DFT results

## VCrNiPt (Pmmm)
r²SCAN with spin–orbit coupling results
magneto-crystalline anisotropy energy density K_MCA: 6.78 MJ/m³
magnetic anisotropy energy (MAE): 1.1 meV per magnetic atom
anisotropy field: 52 T
magnetic hardness parameter: 8.98
theoretical maximum energy product: 21 kJ/m³
magnetic polarization J (spin only): 0.33 T

## LuAsO4 (I41/a)
mBEEF results
average volume per atom: 11.3 Å3/atom
experimental value: LuAsO4 (I41/amd): volume = 12.53 Å³/atom (diffraction)

## K2HgSe (Fm-3m)
DFT-PBEsol results
bulk modulus B: 20 GPa

## BaCu2Si (Pmmn), (102) facet
DFT-r2SCAN results
γ_surf: 0.85 J/m2